DFT-r2SCAN predicts that Zn2Ir3 in R-3m has an Ir 5d PDOS per atom integrated over occupied states of 8.1, a DOS-weighted average of E − E_F over occupied Ir 5d states of -3.32 eV, a Zn 3d PDOS per atom integrated over occupied states of 10 and a DOS-weighted average of E − E_F over occupied Zn 3d states of -7.47 eV. DFT-HSE06 predicts that CuGa2PS2 in I-4m2 (+4.5% uniaxial strain along [001], other dimensions held) has a calculated bandgap of 1.52 eV. DFT-r2SCAN gives InZnPtRh in F-43m a magnetic moment of 0.04 Bohr magnetons per atom. HSE06+SOC predicts that hole carriers in PtTaS5 in Cmcm has a Seebeck coefficient at 900 K and a carrier concentration of 1e+19 cm⁻³ of 4 μV K⁻¹, a Seebeck coefficient at 900 K and a carrier concentration of 1e+20 cm⁻³ of 4 μV K⁻¹ and a Seebeck coefficient at 900 K and a carrier concentration of 1e+21 cm⁻³ of 10 μV K⁻¹. DFT-r2SCAN predicts that the (111) surface of Cu2ScO4 in C2/c (ending in Cu over 2 O, from the bulk band edges) has a surface ionization potential of 5.79 eV. r2SCAN with HSE06 band edges predicts that C on N's site in ZnGa3ON3 in P1 (site 1a at 0.49 0.5 0.19, in equilibrium with the phases into which the crystal would decompose) has a defect formation energy at mid-gap of 2.37 eV. r2SCAN+rVV10 predicts that Bi4Ba8OF2 in I4/mmm has a m*_DOS (electrons) of 0.92 m₀, a N_c at room temperature of 2.2e+19 cm^-3, a spacing of the two lowest CBs of 0.33 eV, a m_h of 0.37 m₀, a valence-band density-of-states effective mass of 0.95 m₀ and an effective density of states in the valence band at room temperature of 2.3e+19 cm^-3. DFT-r2SCAN gives NiV2Se4 in C2/m a perceptual lightness L* of 66, a colour parameter a* of 4, a CIELAB b* of -1 and a CIE 1976 a,b chroma of 4. DFT-HSE06 gives the nitrogen 1s core state in ordered Sc0.25Ga0.75N in Cm an E_B referred to the valence-band maximum (VBM) of 393.99 eV. evGW@r2SCAN gives 2H-WSe2 in P63/mmc (+4.5% shear strain between [11-20] and [0001]) a calculated bandgap of 1.52 eV. Measurements on unstrained WSe2 (2H, P63/mmc) find a band gap of 1.3 eV (time-resolved ARPES). r2SCAN+rVV10 predicts that PtS2Cl2 in C2/m has an energy above hull (E_hull) of 0.0 meV atom⁻¹, a cohesive energy E_c of 3.50 eV per atom, a density ρ of 5.29 g/cm^3 and a spin-orbit-corrected formation energy per atom of -0.525 eV per atom. DFT-PBEsol gives Rh4Ru7Li in P-6m2 a density ρ of 11.64 g/cm^3, an E_hull (compound itself excluded from the hull) of 29 meV atom⁻¹ and a DOS(E_F) of 0.85 per eV per atom. MACE-MPA-0 (machine-learned potential) gives the (100) surface of CoScC2 in P4/nmm (film thickness 8.3 Å) a γ_surf of 2.04 J m-2. r2SCAN with HSE06 band edges predicts that a H interstitial defect (H(i)) in ScAgBaS3 in Pnma has a ZPL position for hole capture by a center of charge -1 of 1.04 eV and a classical barrier ΔE_b for non-radiative hole capture in the -1 charge state of 0.03 eV. DFT-r2SCAN gives Ni4Ca3As4 in Immm a worst-axis ρ_0λ of 23.5 ×10⁻¹⁶ Ω m². DFT-r2SCAN gives PtPd6Sc in P4/mmm a density of states at the Fermi level of 1.00 per eV per atom. r2SCAN+rVV10 predicts that P63/mmc Cd(0001) on P-1 CaGe2O5(10-1) has a minimum interfacial distance of 2.22 Å and an interfacial dipole of -2.69 eV. DFT-HSE06 gives Na2Er2O7B2 in P21/c (remark: 4f levels left out) a calculated bandgap of 6.15 eV. DFT-HSE06 gives SnTe2 in P63mc a mean density of states in a window of roughly ±0.4 eV centred on E_F of 0.351 states/eV per atom. DFT-r2SCAN predicts that Zr6ON in R32 has an a-axis plasma energy of 2.0 eV and a Drude plasma energy ħω_p in the c direction of 1.9 eV. DFT-r2SCAN predicts that PbSrGeO4 in P212121 (temperature: 300 K) has a cutoff frequency for 50% of the phonon heat transport in 100 nm grains of 38 cm^-1 and a cutoff frequency for 90% of the phonon heat transport in 100 nm grains of 182 cm^-1. r2SCAN+D4 gives TiTe3 in P21/m a barrier height for layer gliding of 1.97 meV/Å^2 and a sliding barrier ΔE_slide (larger value if there are two inequivalent gaps) of 1.97 meV/Å^2. r2SCAN+rVV10 with HSE06 band edges predicts that a Mn substitutional on Hg (MnHg) in HgBaSe2 in Pmc21 (at (0.5, 0.14, 0.51) on the 2b Wyckoff position) has a (2+/+) double donor level above the valence band of 0.07 eV, a (2+/+) double donor level below the conduction band of 1.49 eV, a (+/0) donor level above the valence band of 0.35 eV and a (+/0) donor level below the conduction band of 1.22 eV. DFT-r2SCAN gives UPr2S5 in Pnma an avg. Bader charge (Pr) of 1.97 e, an avg. Bader charge (U) of 2.14 e and an avg. Bader charge (S) of -1.22 e.